Compound & Space group & System & Method & Remark & Result & experiment \\
\hline
MgCd3S3Se & Cm & - & MS1 & - & directional harmonic mean hole mass ⟨1/m$_h$*⟩⁻¹ 0.420 m_0 & - \\
Mg$_4$V$_3$O$_7$ & C2/m & - & r2SCAN+U & - & magnetic moment per atom 0.00 μB per atom & - \\
AcTeCl & P4/nmm & - & r2SCAN shifted to the HSE06 gap with spin–orbit coupling & - & n(E ⊥ c) at 589 nm 2.79; refractive index along the c axis at 589 nm 2.56 & - \\
BeS & P4$_2$/mnm & - & HISS & doubtful: it includes the strain energy of another functional's geometry & total energy per atom referenced to the wurtzite (B4) structure 54.41 meV/atom & - \\
ordered Mg$_{0.5}$Zn$_{0.5}$Se & P$\bar{4}$m2 & erbium replacing zinc, defect formation energy minimized over growth conditions & r2SCAN+rVV10 with HSE06 band edges & further charges may be stable & formation energy for E$_F$ in the middle of the band gap 0.75 eV & - \\
HfTe$_4$ & P4/mcc & - & PBEsol with spin–orbit coupling & - & highest phonon energy ħω_max 22 meV & - \\
orthorhombic SnSe & Pnma & - & PBE, Reuss's bound, as under hydrostatic pressure & - & compression modulus 22 GPa & bulk modulus 31.1 GPa (alpha-SnSe, GeS type, orthorhombic Pnma, synchrotron powder XRD in DAC) \\
CuP$_4$Se$_3$Cl & P2$_1$/c & - & r2SCAN+rVV10 & - & elastic constant C$_{46}$ -0.1 GPa & - \\
K$_3$RuO$_3$ & P4$_2$/mnm & - & hybrid DFT (HSE06) & - & calculated band gap 3.15 eV & - \\
In$_4$Se$_3$ & Pnnm & - & r2SCAN with spin–orbit coupling & The undoped crystal's own electrons and holes change the coefficient by 10 μV/K or more up to 10¹⁸ per cm³ at 600 K and up to 10¹⁹ at 900 K, and the second set's often at heavier doping and lower temperature too. Those values, of which some even have their sign reversed, hang on the gap, and on giving electrons and holes the same relaxation time. r2SCAN usually makes a gap too narrow. HSE06 gives these bands a gap of 0.59 eV & a-axis Seebeck coefficient α$_a$ (undoped, T = 300 K) -388 uV/K; a-axis Seebeck coefficient α$_a$ (undoped, T = 600 K) -245 uV/K; a-axis Seebeck coefficient α$_a$ (undoped, T = 900 K) -224 uV/K; S$_b$ (undoped, 900 K) -73 uV/K & - \\
Hf$_6$Sn$_2$As & P$\bar{6}$2m & - & PET-OMat-S (machine-learned potential) & without LO-TO splitting & highest phonon wavenumber at q = 0 (without LO–TO splitting) 262 1/cm & - \\
K$_2$Cu$_2$NpTe$_4$ & C2/m & - & r2SCAN+rVV10 & - & cohesive energy per atom 3.69 eV atom⁻¹; D$_{calc}$ 5.93 g/cm3; formation energy per atom including spin-orbit coupling -0.894 eV atom⁻¹ & - \\
Mg7In2 & P-31m & - & GAM & doubtful & density of states N(E) averaged over approximately E$_F$ ± 0.2 eV 0.338 states/eV per atom & - \\
Nb$_6$Pt$_3$CuNi$_2$ & C2/m & under 10 GPa pressure & DFT (r2SCAN) & without LO-TO splitting & highest phonon wavenumber at q = 0 (without LO–TO splitting) 288 1/cm & - \\
Au2SeS & Cm & - & r2SCAN with spin–orbit coupling & The undoped crystal's own electrons and holes change the coefficient by 10 μV/K or more up to 10¹⁸ per cm³ at 300 K, up to 10¹⁹ at 600 K and up to 10²⁰ at 900 K, and the second set's often at heavier doping and lower temperature too. Those values, of which some even have their sign reversed, hang on the gap, and on giving electrons and holes the same relaxation time. r2SCAN usually makes a gap too narrow. HSE06 gives these bands a gap of 0.55 eV & 300 K undoped thermopower along the axis of third-highest σ 295 uV/K; 600 K undoped thermopower along the axis of third-highest σ 157 uV/K; 900 K undoped thermopower along the axis of third-highest σ 106 uV/K & - \\
CuCrSnS$_4$ & Imma & (1 1 0) surface plane, terminated by a half-occupied layer of Cu over S & DFT (r2SCAN) & - & mean in-plane tensile surface stress 0.3 N/m & - \\